DFT results

Calculations on a neutral missing Ge atom (next to 4 Ge) in cubic ordered Sn0.125Ge0.875 (P-43m) (32-atom simulation cell, Ge-rich chemical potentials) with vdW-DF-cx (remark: doubtful: it includes the strain energy of another functional's geometry) yield an E_form of 2.10 eV. With r2SCAN, we obtain for tetragonal LaPdAuInSn (P4/nmm) a shear modulus G of 19 GPa and a Young modulus of 55 GPa. With r2SCAN, we obtain for CsNa4Li (I4/mcm) a ΔHf of 0.06 eV atom⁻¹. Calculations on Co2MnGe (Fm-3m) with r2SCAN yield a crystal density of 8.87 g cm⁻³, an E_coh of 4.40 eV atom⁻¹ and a total density of states (TDOS) at EF of 0.31 per eV per atom. With r2SCAN, we obtain for tetragonal BaAg2Sn2 (I4/mmm) a crystal density of 7.25 g cm⁻³, an E_coh of 3.29 eV atom⁻¹ and a total density of states (TDOS) at EF of 0.35 per eV per atom. As measured, it has a density of 7.47 g/cm³ (ThCr2Si2 type, X-ray density, X-ray diffraction). Calculations on LuPt (Pnma) with r2SCAN yield a net magnetization of 0.00 μ_B/atom. With r2SCAN+D4, we obtain for monoclinic (CNCl)(CCl4) (Cc) a net magnetization of 0.00 μ_B/atom. Calculations on orthorhombic ScSF (Pmmn) with r2SCAN+D4 yield a mean atomic volume of 18.7 Å^3/atom. Calculations on rhombohedral Sc3HfCu8 (R3m) with LDA yield a ΔHf of -0.19 eV atom⁻¹. Calculations on Lu2NiMnO6 (P21/c) with r2SCAN yield a mean atomic volume of 10.4 Å^3/atom. Calculations on Bi2TiAlO6 (P4/mmm) with rSCAN yield a DOS near EF (about ±0.2 eV) of 0.297 states/eV per atom. With PBE+D3(BJ), we obtain for rhombohedral BiI3 (R-3) a mean atomic volume of 42.2 Å^3/atom. Experiment gives it a volume of 42.23 Å³/atom (diffraction). With r2SCAN+rVV10, we obtain for monoclinic SrIn2Ta2O7 (C2/m) a ΔHf of -2.65 eV atom⁻¹. Calculations on tetragonal PbTiO3 (P4mm) (+1.6% biaxial strain in the (001) plane) with TASK yield a theoretical Eg of 2.49 eV. With PET-OMAD-S (machine-learned potential), we obtain for tetragonal WVC (I-4m2) a ΔHf of -0.21 eV atom⁻¹. With PBE, we obtain for a neutral Li interstitial in Hf2Zr2SnS10 (P-3m1) (45-atom cell) (remark: doubtful) a theoretical maximum gap around the Fermi energy of 0.466 eV.